Europium (Eu)'s ionization energy is 5.67 eV.

The ionization energy of the gadolinium (Gd) atom is 6.15 eV.